DFT results

Formula	Symmetry	Method	Result	experiment
V$_{6}$GeP	#200	r2SCAN	energy above the hull (EAH) 13 meV per atom; atomisation energy per atom 4.96 eV per atom; density of states at the Fermi level 0.95 per eV per atom; Sommerfeld parameter γ from the bare DOS at E$_{F}$ 17.92 mJ/(mol K²); ρ$_{calc}$ 6.68 g cm⁻³	-
elemental silver (Ag)	#225	r2SCAN	isochoric molar heat capacity at 50 K 12.4 J/(mol K); isochoric molar heat capacity at 100 K 20.4 J/(mol K); isochoric molar heat capacity at 200 K 23.7 J/(mol K); isochoric molar heat capacity at 298 K 24.4 J/(mol K); isochoric molar heat capacity at 600 K 24.8 J/(mol K); isochoric molar heat capacity at 1000 K 24.9 J/(mol K)	heat capacity 25.3 J/(mol K) (fcc, 298 K)
Nd$_{3}$Si$_{2}$O$_{8}$Cl	#15	r2SCAN	vibrational entropy S$_{vib}$ at T = 50 K 24 J/(mol K); vibrational entropy S$_{vib}$ at T = 100 K 81 J/(mol K); vibrational entropy S$_{vib}$ at T = 200 K 193 J/(mol K); vibrational entropy S$_{vib}$ at T = 298 K 286 J/(mol K); vibrational entropy S$_{vib}$ at T = 600 K 487 J/(mol K); vibrational entropy S$_{vib}$ at T = 1000 K 654 J/(mol K)	-
VH2	I4/mmm	PBEsol+DMFT at 600 K with a fixed double counting	magnetic-ion share of the DMFT DOS at the gap edge where that share is smaller (0 if gapless or if a wide band sets the gap) 0.00 %; electronic heat capacity coefficient by DMFT 6.3 mJ/(mol K²)	-
TiVC	#160	PBEsol+DMFT	electronic specific heat coefficient 7.890 mJ/(mol K²)	-
Pt$_{2}$FeGa	#139	r2SCAN	energy above the hull (EAH) 56 meV per atom; atomisation energy per atom 5.18 eV per atom; density of states at the Fermi level 0.32 per eV per atom; Sommerfeld parameter γ from the bare DOS at E$_{F}$ 3.04 mJ/(mol K²); ρ$_{calc}$ 15.03 g cm⁻³; E$_{form}$ (SOC) -0.442 eV per atom	-
ScMnFe2C	P4/mmm	PBEsol+DMFT	electronic specific heat coefficient 52.80 mJ/(mol K²)	-
V$_{5}$O$_{12}$	#5	r2SCAN+U	isochoric molar heat capacity at 50 K 56 J/(mol K); isochoric molar heat capacity at 100 K 134 J/(mol K); isochoric molar heat capacity at 200 K 243 J/(mol K); isochoric molar heat capacity at 298 K 304 J/(mol K); isochoric molar heat capacity at 600 K 381 J/(mol K); isochoric molar heat capacity at 1000 K 406 J/(mol K)	-
LiIr	#187	r2SCAN	energy above the hull (EAH) 24 meV per atom; atomisation energy per atom 4.61 eV per atom; density of states at the Fermi level 0.54 per eV per atom; Sommerfeld parameter γ from the bare DOS at E$_{F}$ 2.54 mJ/(mol K²); ρ$_{calc}$ 12.48 g cm⁻³; E$_{form}$ (SOC) -0.265 eV per atom	-
Cr23C6-type Mo$_{2}$Co$_{21}$B$_{6}$	-	r2SCAN	vibrational entropy S$_{vib}$ at T = 50 K 20 J/(mol K); vibrational entropy S$_{vib}$ at T = 100 K 133 J/(mol K); vibrational entropy S$_{vib}$ at T = 200 K 409 J/(mol K); vibrational entropy S$_{vib}$ at T = 298 K 632 J/(mol K); vibrational entropy S$_{vib}$ at T = 600 K 1090 J/(mol K); vibrational entropy S$_{vib}$ at T = 1000 K 1447 J/(mol K)	-
15R-silicon carbide (SiC)	-	r2SCAN	equilibrium volume at room temperature 10.42 Å3/atom; density at room temperature 3.19 g cm⁻³; static bulk modulus 228 GPa; inverse compressibility at 0 K 222 GPa; inverse compressibility at room temperature 221 GPa; constant-pressure heat capacity at room temperature 26.8 J/(mol K)	density 3.21 g/cm³ (15R), bulk modulus 224 GPa (15R, XRD); SiC (P3m1): volume 10.34 Å³/atom (diffraction); SiC (phase not stated): heat capacity 6.37 cal/(mol K) (298 K)
Cd$_{2}$SiGeP$_{4}$	#82	r2SCAN	directionally averaged linear coefficient of thermal expansion (CTE) at room temperature 4.972 ppm/K; Grüneisen γ(300 K) 0.709; isobaric heat capacity at room temperature 174.48 J/(mol K); S(298.15 K) 224.88 J/(mol K)	-